Calculated properties

r2SCAN+rVV10 gives Pbam PbZrO3(001) on P4/nmm Ba2OTe(001) a work of separation (WoS) of 0.657 J m-2, a shortest interfacial contact distance of 2.72 Å and an interface dipole potential step ΔV of 0.570 eV. r2SCAN with spin–orbit coupling predicts that CuPtPS2 in Cmc21 (remark: The undoped crystal's own electrons and holes change the coefficient by 10 μV/K or more up to 10¹⁹ per cm³ at 300 K, up to 10¹⁹ at 600 K and up to 10²⁰ at 900 K, and the second set's often at heavier doping and lower temperature too. Those values, of which some even have their sign reversed, hang on the gap, and on giving electrons and holes the same relaxation time. r2SCAN usually makes a gap too narrow. HSE06 gives these bands a gap of 0.71 eV) has a Seebeck coefficient along c at zero doping and T = 300 K of -184 μV K⁻¹, a Seebeck coefficient along c at zero doping and T = 600 K of -106 μV K⁻¹ and a Seebeck coefficient along c at zero doping and T = 900 K of -75 μV K⁻¹. r²SCAN predicts that Ti3TaO3N in #99 has a ΔE_f of -2.2 eV/atom. r²SCAN predicts that Ti2Pt9Sb in #123 has an Im ε_inter at ħω = 0.5 eV of 40, an Im ε_inter at ħω = 0.75 eV of 39, an Im ε_inter at ħω = 1 eV of 48, an Im ε_inter at ħω = 1.25 eV of 36, an Im ε_inter at ħω = 1.5 eV of 27 and an Im ε_inter at ħω = 2 eV of 34. HSE predicts that a complex of a N-on-O substitution and a N-on-O substitution in α-aluminum oxide in #167 has a charge-state transition level (2+/+) referenced to the VBM of 2.10 eV, a charge-state transition level (2+/+) under the CBM of 6.00 eV, a charge-state transition level (+/0) referenced to the VBM of 2.34 eV, a charge-state transition level (+/0) under the CBM of 5.77 eV, a charge-state transition level (0/−) referenced to the VBM of 3.59 eV and a charge-state transition level (0/−) under the CBM of 4.51 eV. r²SCAN predicts that Ca5Pt3 in #140 has a platinum 5d occupation number per atom of 9.5 and an occupied Pt 5d band centre relative to E_F of -2.93 eV. r²SCAN gives BaAlSn3 in #63 an Im ε_inter at ħω = 3 eV of 18 and an Im ε_inter at ħω = 5 eV of 5.5. HSE gives Li10PbSi2O10 in C2/m a calculated minimum vertical gap between the valence and conduction bands of 4.01 eV, a calculated E_g^SOC of 3.87 eV and a calculated direct band gap with SOC of 3.87 eV. r2SCAN+D3(BJ)-ATM gives MoP (molybdenum phosphide) in #187 (+1.2% shear strain between [11-20] and [0001]) an electronic density of states near the Fermi level (within about 0.2 eV) of 0.368 states/eV per atom, a mean Fermi velocity ⟨v_F⟩ of 6.454 10⁵ m/s, a strain energy per atom of 1.170 meV per atom and a τ_shear of 2.182 GPa. r²SCAN predicts that PdPtTeO6 in #163 has a palladium 4d occupation number per atom of 8.4, a DOS-weighted average of E − E_VBM over occupied Pd 4d states of -2.01 eV, a platinum 5d occupation number per atom of 7.6, a DOS-weighted average of E − E_VBM over occupied Pt 5d states of -3.89 eV, a tellurium 5s occupation number per atom of 0.8 and a DOS-weighted average of E − E_VBM over occupied Te 5s states of -10.27 eV. r²SCAN gives the 121Sb Mössbauer spectrum of HfZr2Sb3 in #63 an average Mössbauer isomer shift (IS) referenced to InSb of 1.11 mm/s. r²SCAN predicts that KMg4AsP2 in #123 has an E_above_hull of 59 meV per atom, an energy of cohesion of 2.94 eV/atom and a density of 2.32 g/cm3. r2SCAN+rVV10 predicts that Zn (0001) (P6_3/mmc) on a Sr3P2O8 (0001) (R-3m) substrate (remark: this method failed a lab check: work of separation) has a work of separation (WoS) of 0.482 J m-2. GGA-PBEsol predicts that MnCo2Al in #131 has a magnetization M of 1.0 μB/atom. In experiments on MnCo2Al (Fm-3m), the saturation moment per atom is 1.018 μB. r²SCAN gives neodymium aluminate perovskite in #167 (at 300 K) a median mean free path Λ of thermal energy carriers of 4.9 nm, a median group velocity of heat-carrying phonons of 3.4 km/s and a median relaxation time of heat-carrying phonons of 2.1 ps. r²SCAN gives pseudobrookite-type Ga2TiO5 a directionally averaged hole effective mass (harmonic mean) of 1.286 m_0 and a median ħω of optical transitions of 7.620 eV. HSE gives LiTaO3 (lithium tantalate) in #62 a calculated minimum vertical gap between the valence and conduction bands of 4.27 eV. In the lab, LiTaO3 (R3c) shows a smallest direct gap of 4.9 eV (298 K). r²SCAN gives MnCuZn4 in P4/mmm a PDOS(E_F) of manganese 3d orbitals per eV per atom of Mn of 0.66, a PDOS(E_F) of copper 3d orbitals per eV per atom of Cu of 0.056 and a PDOS(E_F) of zinc 3d orbitals per eV per atom of Zn of 0.007. r²SCAN predicts that wurtz-stannite AgCd2GaS4 has a refractive index n_a (E ∥ a) of 2.390, a n_b of 2.376 and a refractive index for light polarized along the c axis of 2.408. r2SCAN+U gives MnIn2VCl6 in P-1 an effective mass of electrons of 0.88 m_0. GGA-PBEsol gives K2PtCl6-type rubidium hexachlorotitanate (remark: without LO-TO splitting) a highest phonon wavenumber at q = 0 (without LO–TO splitting) of 329 cm-1. r²SCAN gives CaMgAu4 in #12 a DOS at E_F of 0.32 per eV per atom. r2SCAN+rVV10 predicts that Au(001) on Ta3N5(110) (pseudobrookite structure) has a vertical distance across the interface of 1.99 Å. r²SCAN predicts that Zr5Mn4Cu in #123 (remark: metallic, and in good metals electrons carry most of the heat) has a Pugh's ductility index (B/G) of 2.15, a compressional wave velocity of 4.66 km/s, a speed of sound (transverse waves) of 2.49 km/s, a mean acoustic wave velocity of 2.79 km/s, a θ_Debye of 312 K and a lower limit of lattice thermal conductivity of 0.76 W/(m·K).